Simulation summary

Cl3Zr (P63/mcm, #193) by r²SCAN0 → a-axis lattice constant 6.596 angstrom, lattice parameter c 6.085 angstrom [lab value: a = 6.383, c = 6.139 Å]
kaliochalcite (Cu2H3KO10S2) by r²SCAN → a-axis lattice constant 8.952 angstrom, length of lattice vector b 6.244 angstrom, lattice parameter c 7.644 angstrom, crystal density 3.469 g cm⁻³, mean distance to the closest neighbouring atom 1.473 angstrom, lattice angle β of the conventional cell 118.2 ° [lab value: a = 8.955, b = 6.265, c = 7.628 Å (diffraction, on the paper's own axes)]
CsCl-type GaRu by r²SCAN → a-axis lattice constant 3.001 angstrom, crystal density 10.50 g cm⁻³, mean distance to the closest neighbouring atom 2.599 angstrom, average bond length from Ru to its 8 closest atoms 2.599 angstrom [lab value: a = 3.01 Å (diffraction)]
emplectite BiCuS2, [001] axis strained uniaxially by -1.6% by r²SCAN → a-axis lattice constant 6.249 angstrom, length of lattice vector b 3.938 angstrom, lattice parameter c 14.23 angstrom, crystal density 6.387 g cm⁻³, mean distance to the closest neighbouring atom 2.366 angstrom, d_min(Bi–first shell) 2.570 angstrom [lab value: BiCuS2 (Pnma): a = 6.141, b = 3.919, c = 14.524 Å (diffraction, on the paper's own axes); unstrained BiCuS2 (emplectite, Pnma): density = 6.38 g/cm³]
ClISn (Pnma, #62) by r²SCAN+rVV10 → a-axis lattice constant 8.525 angstrom, length of lattice vector b 4.387 angstrom, lattice parameter c 10.15 angstrom [lab value: a = 8.42, b = 4.43, c = 10.04 Å (X-ray diffraction, on the paper's own axes)]
HgS2Te3Zn4 (Cm, #8) by HSE → a-axis lattice constant 13.89 angstrom, length of lattice vector b 4.215 angstrom, lattice parameter c 10.26 angstrom, crystal density 5.758 g cm⁻³, mean distance to the closest neighbouring atom 2.460 angstrom, lattice angle β of the conventional cell 119.2 °
Mg2Si (Fm-3m) by HSEsol → a-axis lattice constant 6.310 angstrom [lab value: a = 6.35 Å (cF12)]
CoAs2O6 (P-31m) by r²SCAN → a-axis lattice constant 4.791 angstrom, lattice parameter c 4.473 angstrom, crystal density 5.692 g cm⁻³, mean distance to the closest neighbouring atom 1.867 angstrom [lab value: a = 4.777, c = 4.497 Å (neutron powder diffraction)]
HfSiW (Pnma, #62), cobalt replacing silicon (Co(Si)), substitution level 1/8 by r²SCAN → a-axis lattice constant 6.897 angstrom, length of lattice vector b 3.500 angstrom, lattice parameter c 8.161 angstrom, average distance from the dopant site to its 9 nearest neighbors 2.651 angstrom, per-atom volume change ΔV/V_0 -0.142 %
As4Ca2NbNi3 (C222, #21) by r²SCAN → a-axis lattice constant 5.833 angstrom, length of lattice vector b 5.846 angstrom, lattice parameter c 10.11 angstrom
Ge2Mo5Ti (P-4m2, #115), pressure: 4 GPa by r²SCAN → a-axis lattice constant 4.937 angstrom, lattice parameter c 4.867 angstrom, crystal density 9.421 g cm⁻³, mean distance to the closest neighbouring atom 2.517 angstrom, d_min(Mo–first shell) 2.433 angstrom, largest Mo–ligand distance in the first coordination shell 3.024 angstrom
monoclinic Cu2SiS3 (Cc) by HSE → a-axis lattice constant 6.350 angstrom, length of lattice vector b 11.23 angstrom, lattice parameter c 6.300 angstrom, crystal density 3.903 g cm⁻³, mean distance to the closest neighbouring atom 2.178 angstrom, lattice angle β of the conventional cell 107.8 ° [lab value: a = 5.29, c = 10.156 Å (low-temperature form, 298 K, on the paper's own axes), density = 3.924 g/cm³ (monoclinic, from X-ray cell)]
Cr7Mo (I4/mmm, #139) by r²SCAN → a-axis lattice constant 4.068 angstrom, lattice parameter c 11.52 angstrom, crystal density 8.012 g cm⁻³, mean distance to the closest neighbouring atom 2.476 angstrom, d_min(Mo–first shell) 2.513 angstrom, largest Mo–ligand distance in the first coordination shell 2.513 angstrom
LiHgBr3 (C2/m) by r²SCAN+D3(BJ) → a-axis lattice constant 13.40 angstrom, length of lattice vector b 3.966 angstrom, lattice parameter c 10.88 angstrom, crystal density 5.139 g cm⁻³, mean distance to the closest neighbouring atom 2.599 angstrom, lattice angle β of the conventional cell 91.77 °
Cr3Mo4 (Cmmm, #65), lead replacing molybdenum (Pb(Mo)) (14-fold site), substitution level 1/16 by r²SCAN → a-axis lattice constant 4.813 angstrom, length of lattice vector b 8.291 angstrom, lattice parameter c 4.983 angstrom, average distance from the dopant site to its 14 nearest neighbors 2.856 angstrom, per-atom volume change ΔV/V_0 1.553 %
pyrite-type O2Pb by r²SCAN → a-axis lattice constant 5.367 angstrom, crystal density 10.28 g cm⁻³, mean distance to the closest neighbouring atom 2.191 angstrom [lab value: O2Pb (plattnerite, rutile type, P42/mnm): density = 9.56 g/cm³]
S8V5 (C2/m, #12), +0.5% (100) biaxial strain by r²SCAN → a-axis lattice constant 11.29 angstrom, length of lattice vector b 6.962 angstrom, lattice parameter c 8.044 angstrom, crystal density 3.702 g cm⁻³, mean distance to the closest neighbouring atom 2.369 angstrom, d_min(S–first shell) 2.290 angstrom [lab value: S8V5 (C2/m): b = 6.65 Å (powder X-ray diffraction, on the paper's own axes); unstrained S8V5 (C2/m): density = 3.9 g/cm³ (single crystal, F2/m setting, measured density)]
orthorhombic Se2Si by GGA-PBEsol → a-axis lattice constant 6.301 angstrom, length of lattice vector b 9.301 angstrom, lattice parameter c 5.856 angstrom [lab value: a = 5.76, b = 6.03, c = 9.76 Å (diffraction, on the paper's own axes)]
rhombohedral S (R-3) by r²SCAN0 → a-axis lattice constant 10.963 angstrom, lattice parameter c 4.461 angstrom [lab value: a = 10.818, c = 4.28 Å]
Sr5CaAg4Zn2 (C2/m), at 4 GPa by r²SCAN → a-axis lattice constant 10.55 angstrom, length of lattice vector b 7.388 angstrom, lattice parameter c 8.406 angstrom, crystal density 5.555 g cm⁻³, mean distance to the closest neighbouring atom 3.168 angstrom, d_min(Zn–first shell) 3.219 angstrom
PtF4 (I41md) by GGA-PBEsol → a-axis lattice constant 6.656 angstrom, lattice parameter c 5.848 angstrom, crystal density 6.950 g cm⁻³, mean distance to the closest neighbouring atom 1.908 angstrom, d_min(F–first shell) 1.869 angstrom, largest F–ligand distance in the first coordination shell 2.038 angstrom [lab value: PtF4 (Fdd2): density = 7.08 g/cm³]
S4TaTl3 (I-43m, #217) by revPBE → a-axis lattice constant 8.018 angstrom [lab value: a = 7.67 Å (diffraction)]
BBe2FO3 (R-3c, #167), tin replacing boron (Sn(B)), substitution level 1/6 by HSE → a-axis lattice constant 4.483 angstrom, lattice parameter c 24.96 angstrom, average distance from the dopant site to its 3 nearest neighbors 1.947 angstrom, per-atom volume change ΔV/V_0 2.075 %
O4SnSr2 (Cmce, #64), -1% (100) biaxial strain by HSE → a-axis lattice constant 5.761 angstrom, length of lattice vector b 12.35 angstrom, lattice parameter c 5.757 angstrom, crystal density 5.804 g cm⁻³, mean distance to the closest neighbouring atom 2.137 angstrom, d_min(O–first shell) 2.037 angstrom
Au2AgSn4 (R-3m) by r²SCAN → a-axis lattice constant 4.548 angstrom, lattice parameter c 28.14 angstrom, crystal density 9.652 g cm⁻³, mean distance to the closest neighbouring atom 2.826 angstrom
LaMo2N6Y (Amm2, #38) by r²SCAN → a-axis lattice constant 6.162 angstrom, length of lattice vector b 3.485 angstrom, lattice parameter c 13.40 angstrom, crystal density 5.814 g cm⁻³, mean distance to the closest neighbouring atom 1.962 angstrom, d_min(Y–first shell) 2.424 angstrom
NbS4Se4W3 (P-6m2, #187), -3% (0001) biaxial strain by r²SCAN+D3(BJ) → a-axis lattice constant 3.169 angstrom, lattice parameter c 25.64 angstrom, crystal density 8.105 g cm⁻³, mean distance to the closest neighbouring atom 2.456 angstrom, d_min(Nb–first shell) 2.549 angstrom, largest Nb–ligand distance in the first coordination shell 2.549 angstrom
LuNO2Si (Imma, #74) by HSE → a-axis lattice constant 5.038 angstrom, length of lattice vector b 7.197 angstrom, lattice parameter c 5.144 angstrom, crystal density 8.871 g cm⁻³, mean distance to the closest neighbouring atom 1.905 angstrom
Rb2HgSnTe4 (I-42m), Cs substituting for Rb, 1 in 8 by GGA-PBEsol → a-axis lattice constant 8.791 angstrom, lattice parameter c 7.386 angstrom, average distance from the dopant site to its 10 nearest neighbors 3.756 angstrom, per-atom volume change ΔV/V_0 1.077 %
Ga2PoS4 (I4/m, #87), +2.4% (001) biaxial strain by r²SCAN → a-axis lattice constant 7.704 angstrom, lattice parameter c 6.129 angstrom, crystal density 4.353 g cm⁻³, mean distance to the closest neighbouring atom 2.367 angstrom, d_min(S–first shell) 2.298 angstrom, largest S–ligand distance in the first coordination shell 2.298 angstrom
Na2Sc2As2O (I4/mmm) by r²SCAN → a-axis lattice constant 4.297 angstrom, lattice parameter c 15.12 angstrom, crystal density 3.589 g cm⁻³, mean distance to the closest neighbouring atom 2.509 angstrom, d_min(Sc–first shell) 2.148 angstrom, largest Sc–ligand distance in the first coordination shell 2.148 angstrom
Ir3Si2 (C2/m) by r²SCAN → a-axis lattice constant 6.889 angstrom, length of lattice vector b 3.982 angstrom, lattice parameter c 5.142 angstrom, crystal density 14.90 g cm⁻³, mean distance to the closest neighbouring atom 2.411 angstrom, average bond length from Ir to its 11 closest atoms 2.682 angstrom [lab value: Ir3Si2 (hexagonal, P63/mmc): density = 15.22 g/cm³]